compound, symmetry, case, theory, remark, result, experimental value
trigonal TaIn3F6, No. 162, -, r2SCAN+rVV10, -, solar-weighted absorptance of a planar surface 36 %; negative of the ratio of the real to the imaginary part of the permittivity at 633 nm 4.37; reflectance at 633 nm 63 %; visible light transmittance of a film 10 nm thick 75 %; absolute reflectance anisotropy between polarizations at 633 nm 83 points; ratio of the second-largest to the largest principal plasma energy 1, -
monoclinic CoMg5O6, No. 12, -, PBE+U, -, atomic volume 9.7 Å3/atom, -
V2CP MAX phase, No. 194, -, r2SCAN, -, ρ 5.46 g/cc; decomposition energy (negative if stable) -21 meV per atom; cohesive energy of the solid 5.87 eV/atom; Fermi-level density of states 0.41 per eV per atom, density 5.38 g/cm³
orthorhombic VLi3O4, No. 63, -, r2SCAN, -, ρ 2.59 g/cc; decomposition energy (negative if stable) 12 meV per atom; cohesive energy of the solid 5.14 eV/atom, -
B3 AlP, -, "+1.6% (110) biaxial strain, out-of-plane dimension fixed", GFN1-xTB (tight binding), -, lowest optical phonon frequency at Γ (imaginary shown as negative) 343.9 cm^-1, -
tetragonal Al4CuRu, No. 97, -, SevenNet-l3i5 (machine-learned potential), -, bulk modulus B 106 GPa, -
tetragonal AgNaCs2H4, No. 82, -, r2SCAN, -, static dielectric constant for point-charge screening 13.2, -
rhombohedral Ba4N2ClF, No. 166, -, HSE06, -, calculated E_g 1.87 eV, -
orthorhombic NiPd2Co (110) surface, No. 47, film 6.4 angstroms in thickness, PBEsol, "doubtful: the cells may differ in a second way, such as a distortion that only some of them made, so their differences needn't come from the stated change", largest atomic spin magnetic moment 2.131 μ_B, -
cubic perovskite BaLiF3, -, +1% strain applied along the [001] axis, PET-OMat-S (machine-learned potential), -, strain energy per atom 0.371 meV per atom; tension-positive uniaxial stress 0.893 GPa, -
rhombohedral RbCl, No. 166, -, PBE, -, atomic volume 32.4 Å3/atom, RbCl (Fm-3m): volume 35.60 Å³/atom (diffraction)
hexagonal ZnKAs, No. 194, -, r2SCANh, -, atomic volume 26.2 Å3/atom, volume 26.43 Å³/atom (diffraction)
orthorhombic CsO, No. 71, "+2.4% (001) biaxial strain, out-of-plane dimension fixed", r2SCAN, -, calculated E_g 2.02 eV, -
tetragonal BPSe4, No. 82, -, BLYP, -, average electron effective mass 1.06 m0, -
cubic SnLa3, No. 221, -, r2SCAN+rVV10, -, electric field gradient V_zz at the La site 14.67 10²¹ V/m²; highest ¹³⁹La NQR frequency 15.66 MHz, -
trigonal TiNbCN, No. 156, -, PBEsol, -, heat of formation -0.90 eV/atom, -
orthorhombic IrCu3Ca4N4, No. 65, -, PBEsol, -, ρ 5.45 g/cc; Fermi-level density of states 0.22 per eV per atom, -
CaRh2, Fd-3m, -, r2SCAN, -, atomic volume 17.6 Å3/atom, -
TiVRh, I4mm, -, r2SCAN, -, atomic volume 14.5 Å3/atom, -
SrZn2Sb2, P-3m1, -, PBEsol, -, lowest optical phonon frequency at Γ (imaginary shown as negative) 39.80 cm^-1, -
tetragonal K3Cl2Br, No. 139, +2% strain applied along the [110] axis, PET-OMAD-S (machine-learned potential), -, lowest optical phonon frequency at Γ (imaginary shown as negative) 39.37 cm^-1, -
La5Ni2Te2, Cmcm, -, PBE, -, net magnetic moment μ 0.00 Bohr magnetons per atom, -
tetragonal Al3PSb2, No. 119, -, PET-OMAD-S (machine-learned potential), -, atomic volume 25.9 Å3/atom, -
trigonal Al2InPAs2, No. 156, -1.5% strain applied along the [1-100] axis, PET-OMat-S (machine-learned potential), -, atomic volume 24.3 Å3/atom, -